MgZn3Te4 [P-43m], +1.5% biaxial strain in the (110) plane | DFT-LDA | atomic volume: 29.7 Å^3/atom
La₂PdSn [Amm2, #38] | r2SCAN meta-GGA | 44 component of the elastic stiffness tensor in Voigt notation: 14.7 GPa | 55 component of the elastic stiffness tensor in Voigt notation: 26.7 GPa | 66 component of the elastic stiffness tensor in Voigt notation: 34.6 GPa
CsMgFeF₆ [Imma, #74] | r2SCAN+U | bulk elastic modulus: 58 GPa
Hf₃TiV₈ [Cm, #8] | r2SCAN meta-GGA | calculated electronic band gap: 0.00 eV
Hf4InPtN2 [P-6m2] | HSE06 hybrid DFT | density of electronic states g(E) within roughly 0.2 eV on either side of the Fermi level: 0.360 states/eV per atom
BaP₈ [P-1, #2], T = 300 K | r2SCAN meta-GGA | size of cubic forces relative to harmonic forces in per cent for classical thermal motion: 16 | 4ph percentage of the scattering rate of heat-carrying modes: 5 | wave-like tunneling share of κL in percent: 4
YZnAsO [P4/nmm], Zr on Y's site | r2SCAN with HSE06 band edges (remark: further charges may be stable) | no. of unpaired e⁻ (charge +1): 0.00 | no. of unpaired e⁻ (charge 0): 1
ω-Fe | r2SCAN meta-GGA | atomic volume: 12.3 Å^3/atom [experimental value: Fe (Im-3m): volume 11.64 Å³/atom (10 K, diffraction)]
Li3Tl3HgBr8 [R-3m] | r2SCAN+rVV10 | basal-plane hole effective mass: 2.2 m_e | c-axis hole effective mass: 0.33 m_e
Pd₄Au₂Ga [P1, #1] | r2SCAN meta-GGA | shortest Pd–Ga bond length: 2.43 Å | shortest Au–Ga bond length: 2.63 Å | shortest Pd–Au bond length: 2.74 Å | shortest Pd–Pd bond length: 2.74 Å | shortest Au–Au bond length: 2.76 Å
HgCd₂Se₂S [Cmc2₁, #36], hole carriers | r2SCAN+SOC (remark: The undoped crystal's own electrons and holes change the coefficient by 10 μV/K or more up to 10¹⁸ per cm³ at 600 K and up to 10¹⁹ at 900 K, and the second set's often at heavier doping and lower temperature too. Those values, of which some even have their sign reversed, hang on the gap, and on giving electrons and holes the same relaxation time. r2SCAN usually makes a gap too narrow. HSE06 gives these bands a gap of 1.11 eV) | Seebeck coefficient α for a doping density of 1e+18/cm³ at 900 K: -2 uV/K | Seebeck coefficient α for a doping density of 1e+19/cm³ at 900 K: 474 uV/K | Seebeck coefficient α for a doping density of 1e+20/cm³ at 900 K: 303 uV/K | Seebeck coefficient α for a doping density of 1e+21/cm³ at 900 K: 140 uV/K
Sr₅Ga₂ [Ibam, #72] | r2SCAN meta-GGA | N(EF): 0.16 per eV per atom